First-principles data

We ran DFT-r2SCAN on NpFeRh2 in P4/mmm and found that its E$_{hull}$ is 32 meV atom⁻¹, its energy of cohesion is 5.42 eV atom⁻¹, its electronic DOS g(E$_F$) is 1.09 per eV per atom, its band-structure Sommerfeld coefficient γ$_{band}$ is 10.28 mJ/(mol K²), its mass per unit volume is 12.88 g/cm^3 and its energy of formation including the spin-orbit interaction is -0.473 eV atom⁻¹.
We ran DFT-r2SCAN on Y$_4$Fe$_3$C$_5$ in C2/m and found that its E$_{hull}$ is 95 meV atom⁻¹, its energy of cohesion is 5.98 eV atom⁻¹, its electronic DOS g(E$_F$) is 0.34 per eV per atom, its band-structure Sommerfeld coefficient γ$_{band}$ is 9.7 mJ/(mol K²) and its mass per unit volume is 5.31 g/cm^3.
When Mn$_2$IrAl in F$\bar{4}$3m is calculated with DFT-r2SCAN, the E$_{hull}$ is 18 meV atom⁻¹, the energy of cohesion is 4.83 eV atom⁻¹, the electronic DOS g(E$_F$) is 0.57 per eV per atom, the band-structure Sommerfeld coefficient γ$_{band}$ is 5.36 mJ/(mol K²), the mass per unit volume is 9.87 g/cm^3 and the energy of formation including the spin-orbit interaction is -0.528 eV atom⁻¹.
We ran DFT-r2SCAN on amorphous Ta$_{61}$Zr$_{26}$N$_{13}$ (remark: a learned potential made the glass; some cells are partly ordered) and found that its electronic DOS g(E$_F$) is 0.76 per eV per atom and its unrenormalized Sommerfeld coefficient γ is 2.2 ×10⁻⁴ k_B/K per atom.
When L12 titanium trialuminide (TiAl3) is calculated with DFT-r2SCAN, the molar heat capacity at constant volume at 50 K is 6.8 J/(mol K), the molar heat capacity at constant volume at 100 K is 36.8 J/(mol K), the molar heat capacity at constant volume at 200 K is 74.8 J/(mol K), the molar heat capacity at constant volume at 298 K is 87.2 J/(mol K), the molar heat capacity at constant volume at 600 K is 96.4 J/(mol K) and the molar heat capacity at constant volume at 1000 K is 98.4 J/(mol K). In experiments on TiAl3 (I4/mmm), the heat capacity is 90.48 J/(mol K) (powder, 298.15 K, adiabatic calorimetry).
When lanthanum magnesium titanate (La2MgTiO6) in P2$_1$/c is calculated with first-order quasi-harmonic phonons in HSE06 (with r²SCAN's k-mesh correction), the average linear thermal expansion coefficient at room temperature (HSE06) is 8.5 10⁻⁶/K, the mean linear thermal expansion coefficient from 300 to 1000 K calculated with HSE06 is 9.9 10⁻⁶/K, the HSE06-calculated mean Grüneisen constant at room temperature is 1.43, the thermal pressure coefficient γ$_V$ at room temperature calculated with HSE06 is 3.85 MPa/K, the B$_{Reuss}$ at room temperature from HSE06 is 149.4 GPa and the isobaric molar heat capacity at room temperature using the HSE06 hybrid functional is 201 J/(mol K).
When hcp barium metal (Ba) (input structure: Cmcm, No. 63) is calculated with DFT-PBEsol, the lowest zone-center optical phonon frequency (negative if imaginary) is 27.87 cm⁻¹, the average linear CTE at room temperature is 17.85 10⁻⁶/K, the CTE perpendicular to c at room temperature is 16.82 10⁻⁶/K, the linear thermal expansion coefficient parallel to the c axis at room temperature is 19.91 10⁻⁶/K, the Grüneisen parameter at room temperature is 0.608 and the Cp (300 K) is 26.20 J/(mol K). Experiment gives it a heat capacity of 26.4 J/(mol K) (II, 298 K). Experiment gives Ba (Im-3m) a linear thermal expansion coefficient of 19 10⁻⁶/K (mean, mostly over 0-100 C). Experiment gives Ba (bcc, Im-3m) a Grüneisen parameter of 0.86.
When SrMg3Ag2 in C2/m is calculated with DFT-r2SCAN, the E$_{hull}$ is 41 meV atom⁻¹, the energy of cohesion is 2.28 eV atom⁻¹, the electronic DOS g(E$_F$) is 0.42 per eV per atom, the band-structure Sommerfeld coefficient γ$_{band}$ is 6.00 mJ/(mol K²) and the mass per unit volume is 4.18 g/cm^3.
We ran DFT-r2SCAN on Mo2Pd3Pt2 in C2/m and found that its E$_{hull}$ is 66 meV atom⁻¹, its energy of cohesion is 5.15 eV atom⁻¹, its electronic DOS g(E$_F$) is 0.69 per eV per atom, its band-structure Sommerfeld coefficient γ$_{band}$ is 11.41 mJ/(mol K²), its mass per unit volume is 14.22 g/cm^3 and its energy of formation including the spin-orbit interaction is -0.160 eV atom⁻¹.
When NiCu$_8$Au$_2$ in C2/m is calculated with DFT-r2SCAN, the E$_{hull}$ is 38 meV atom⁻¹, the energy of cohesion is 3.87 eV atom⁻¹, the electronic DOS g(E$_F$) is 0.34 per eV per atom, the band-structure Sommerfeld coefficient γ$_{band}$ is 8.9 mJ/(mol K²), the mass per unit volume is 11.57 g/cm^3 and the energy of formation including the spin-orbit interaction is 0.001 eV atom⁻¹.
We ran DFT-r2SCAN on La4Pd3Ga in Pmm2 and found that its E$_{hull}$ is 26 meV atom⁻¹, its energy of cohesion is 4.64 eV atom⁻¹, its electronic DOS g(E$_F$) is 0.73 per eV per atom, its band-structure Sommerfeld coefficient γ$_{band}$ is 13.68 mJ/(mol K²) and its mass per unit volume is 7.46 g/cm^3.
We ran r²SCAN+U on Cs$_2$Mn$_3$PuF$_{12}$ in C2/m and found that its E$_{hull}$ is 44 meV atom⁻¹, its electronic DOS g(E$_F$) is 0.38 per eV per atom, its band-structure Sommerfeld coefficient γ$_{band}$ is 16.2 mJ/(mol K²), its mass per unit volume is 4.58 g/cm^3 and its N(E$_F$) including spin-orbit coupling is 0.37 per eV per atom.
We ran DFT-r2SCAN on La$_2$RhAgAu in P2$_1$/m and found that its E$_{hull}$ is 33 meV atom⁻¹, its energy of cohesion is 4.59 eV atom⁻¹, its electronic DOS g(E$_F$) is 0.73 per eV per atom, its band-structure Sommerfeld coefficient γ$_{band}$ is 8.60 mJ/(mol K²), its mass per unit volume is 9.27 g/cm^3 and its energy of formation including the spin-orbit interaction is -0.676 eV atom⁻¹.
We ran DFT-r2SCAN on tribarium tungstate (Ba3WO6) in P$\bar{1}$ and found that its phonon contribution to the entropy (T = 50 K) is 38 J/(mol K), its phonon contribution to the entropy (T = 100 K) is 102 J/(mol K), its phonon contribution to the entropy (T = 200 K) is 206 J/(mol K), its phonon contribution to the entropy (T = 298 K) is 283 J/(mol K), its phonon contribution to the entropy (T = 600 K) is 441 J/(mol K) and its phonon contribution to the entropy (T = 1000 K) is 564 J/(mol K).
We ran DFT-r2SCAN on mu-Nb$_6$Co$_7$ and found that its phonon contribution to the entropy (T = 50 K) is 25 J/(mol K), its phonon contribution to the entropy (T = 100 K) is 113 J/(mol K), its phonon contribution to the entropy (T = 200 K) is 278 J/(mol K), its phonon contribution to the entropy (T = 298 K) is 395 J/(mol K), its phonon contribution to the entropy (T = 600 K) is 614 J/(mol K) and its phonon contribution to the entropy (T = 1000 K) is 777 J/(mol K).
We ran DFT-r2SCAN on CaHfPt in P4/nmm and found that its E$_{hull}$ is 8 meV atom⁻¹, its energy of cohesion is 5.55 eV atom⁻¹, its electronic DOS g(E$_F$) is 0.77 per eV per atom, its band-structure Sommerfeld coefficient γ$_{band}$ is 5.46 mJ/(mol K²), its mass per unit volume is 9.11 g/cm^3 and its energy of formation including the spin-orbit interaction is -0.839 eV atom⁻¹.
We ran DFT-r2SCAN on LaNi$_8$Si$_3$ in C2/c and found that its E$_{hull}$ is 22 meV atom⁻¹, its energy of cohesion is 5.12 eV atom⁻¹, its electronic DOS g(E$_F$) is 0.65 per eV per atom, its band-structure Sommerfeld coefficient γ$_{band}$ is 18.4 mJ/(mol K²) and its mass per unit volume is 7.72 g/cm^3.
We ran PBEsol+DMFT on TaNb2MoP4 in Pmm2 and found that its Sommerfeld coefficient γ is 7.368 mJ/(mol K²).
When Co$_4$PtNi$_4$ in I4/mmm (-2.4% uniaxial strain parallel to [100]) is calculated with PBEsol+DMFT, the Sommerfeld coefficient γ is 208.35 mJ/(mol K²).
We ran DFT-r2SCAN on FeRh4CuIn2 in P4/mmm and found that its E$_{hull}$ is 24 meV atom⁻¹, its energy of cohesion is 4.70 eV atom⁻¹, its electronic DOS g(E$_F$) is 0.31 per eV per atom, its band-structure Sommerfeld coefficient γ$_{band}$ is 5.84 mJ/(mol K²) and its mass per unit volume is 10.69 g/cm^3.
We ran PBEsol+DMFT on Hf$_4$Ir$_4$Co$_4$Zn$_3$In in P$\bar{4}$3m and found that its Sommerfeld coefficient γ is 37.15 mJ/(mol K²).
We ran PBEsol+DMFT on NbWGe2Si2 in C2/m (at 10 GPa) and found that its Sommerfeld coefficient γ is 3.702 mJ/(mol K²).
We ran PBEsol+DMFT on Hf$_9$Ta$_2$NbO$_3$ in P$\bar{3}$m1 (-0.75% uniaxial strain parallel to [0001]) and found that its Sommerfeld coefficient γ is 20.40 mJ/(mol K²).
When Sr$_2$AlGe$_3$ in Fmmm is calculated with DFT-r2SCAN, the E$_{hull}$ is 92 meV atom⁻¹, the energy of cohesion is 3.63 eV atom⁻¹, the electronic DOS g(E$_F$) is 0.44 per eV per atom, the band-structure Sommerfeld coefficient γ$_{band}$ is 6.18 mJ/(mol K²) and the mass per unit volume is 4.55 g/cm^3.
We ran PBEsol+DMFT on CoIr$_4$Zn in P4/mmm (lattice fixed to that of CoPt$_4$Zn) and found that its Sommerfeld coefficient γ is 29.772 mJ/(mol K²).
We ran PBEsol+DMFT at 600 K with a fixed double counting on Sr$_2$Ni$_5$Cu$_{12}$ in R$\bar{3}$m and found that its magnetic-ion PDOS normalized to the total DOS at the poorer DMFT gap edge (0 when the gap is absent or determined by a wide band) is 0.00 % and its electronic heat capacity coefficient by DMFT is 29.3 mJ/(mol K²).
When Na$_5$GeP$_3$ in P2$_1$/c is calculated with DFT-r2SCAN, the molar heat capacity at constant volume at 50 K is 58.5 J/(mol K), the molar heat capacity at constant volume at 100 K is 135.9 J/(mol K), the molar heat capacity at constant volume at 200 K is 193.5 J/(mol K), the molar heat capacity at constant volume at 298 K is 209.7 J/(mol K), the molar heat capacity at constant volume at 600 K is 220.5 J/(mol K) and the molar heat capacity at constant volume at 1000 K is 223.2 J/(mol K).
When Co3Rh2Ir4 in C2/m is calculated with DFT-r2SCAN, the E$_{hull}$ is 42 meV atom⁻¹, the energy of cohesion is 5.93 eV atom⁻¹, the electronic DOS g(E$_F$) is 0.97 per eV per atom, the band-structure Sommerfeld coefficient γ$_{band}$ is 20.61 mJ/(mol K²), the mass per unit volume is 16.16 g/cm^3 and the energy of formation including the spin-orbit interaction is 0.016 eV atom⁻¹.
When Ti$_3$Ni$_2$Au in P$\bar{3}$m1 is calculated with DFT-r2SCAN, the E$_{hull}$ is 48 meV atom⁻¹, the energy of cohesion is 4.85 eV atom⁻¹, the electronic DOS g(E$_F$) is 0.60 per eV per atom, the band-structure Sommerfeld coefficient γ$_{band}$ is 8.46 mJ/(mol K²), the mass per unit volume is 8.85 g/cm^3 and the energy of formation including the spin-orbit interaction is -0.410 eV atom⁻¹.
We ran r²SCAN, harmonic on K7Th6F31 in R3 and found that its r2SCAN vibrational entropy at 298 K is 1298 J/(mol K), its r2SCAN wavenumber of the highest optical mode at Γ excluding the non-analytical term is 520 cm⁻¹, its largest-magnitude imaginary frequency in the r2SCAN phonon spectrum (shown as negative, 0 if none) is 0 cm⁻¹, its r2SCAN-calculated lowest optical vibrational frequency at Γ (minus sign for imaginary modes) is 52 cm⁻¹, its average phonon frequency ⟨ω⟩ calculated with r2SCAN is 216 cm⁻¹ and its E$_{ZPE}$ (r2SCAN) is 40.1 meV atom⁻¹.
When SrRuGa6 in P4/mmm is calculated with DFT-r2SCAN, the E$_{hull}$ is 116 meV atom⁻¹, the energy of cohesion is 3.49 eV atom⁻¹, the electronic DOS g(E$_F$) is 0.40 per eV per atom, the band-structure Sommerfeld coefficient γ$_{band}$ is 7.52 mJ/(mol K²) and the mass per unit volume is 6.55 g/cm^3.
We ran PBEsol+DMFT on a (100) film of ZrCoBC (about 10 Å thick (on the ordered crystal's own axes)) and found that its Sommerfeld coefficient γ is 6.892 mJ/(mol K²).